Computed values

We ran PET-OMat-S (machine-learned potential) on ZrPdAg in I4mm, No. 107 and found that its volume is 18.3 Å3/atom.
In the lab, Cs (Im-3m) shows a volume of 111.66 Å³/atom (78 K, diffraction). When bcc Cs is calculated with AM05, the volume is 117.9 Å3/atom.